formula & space group & functional & bulk modulus B [GPa] & experiment \\
\hline
cubic Cs$_2$ZnSnCl$_6$ & #225 & PET-MAD-S 1.6 (machine-learned potential) & 32 & - \\
orthorhombic Ag$_3$NbTe$_2$S$_2$ & #35 & r2SCAN+rVV10 & 26 & - \\
rhombohedral Y$_8$C$_3$OS$_3$ & #166 & r2SCAN & 105 & - \\
orthorhombic zinc monoantimonide & #61 & rev-vdW-DF2 & 49 & bulk modulus = 54.75 GPa (single crystal, 300 K, Hill average of ultrasonic elastic constants) \\
Fr2NaRhF6 & Fm-3m & r2SCAN & 41 & - \\
orthorhombic NbMoSi & #69 & PET-OMAD-S (machine-learned potential) & 196 & - \\
Hf2Ni3Si & P63/mmc & r2SCAN & 192 & - \\
tetragonal Sr$_3$Ga$_2$O$_6$ & #139 & r2SCAN & 126 & - \\
monoclinic strontium molybdate & #14 & r2SCAN+U & 55 & SrMoO4 (scheelite, I41/a): bulk modulus = 71 GPa (powder, 300 K, high-pressure x-ray diffraction) \\
monoclinic CsOsC$_3$O$_3$Cl$_3$ & #14 & r2SCAN & 7 & - \\
cubic magnesium silicide & - & optB86b-vdW & 55 & bulk modulus = 55 GPa (Voigt average from measured stiffnesses) \\
trigonal Mg$_5$Ag$_5$Sb & #156 & r2SCAN+rVV10 & 69 & - \\
rhombohedral Al$_6$C$_3$N$_2$ & #166 & r2SCAN & 187 & - \\
rhombohedral NaBi$_2$FeO$_6$ & #146 & r2SCAN+U+rVV10 & 112 & - \\
tetragonal SrPtCd$_6$ & #123 & MACE-MPA-0 (machine-learned potential) & 37 & - \\
orthorhombic TlMnZrF$_7$ & #63 & r2SCAN+U & 70 & - \\
orthorhombic Ga$_3$AlN$_4$ & #31 & r2SCAN & 201 & - \\
orthorhombic Nb$_4$C$_3$N & #42 & PBEsol & 298 & - \\
CaLa3Zn2 & P4/mmm & r2SCAN & 30 & - \\
monoclinic C$_6$H$_{10}$N$_2$Na$_2$O$_{10}$S$_2$Zn & #14 & r2SCAN+rVV10 & 29 & - \\
rhombohedral Cu$_3$Cr$_8$SnS$_{16}$ & #160 & r2SCAN & 93 & - \\
CaLaPt4Sn2 & P-6m2 & r2SCAN & 96 & - \\
orthorhombic Mg$_2$Au & #62 & r2SCAN & 63 & - \\
monoclinic Mn$_5$O$_8$ & #12 & r2SCAN+U & 86 & - \\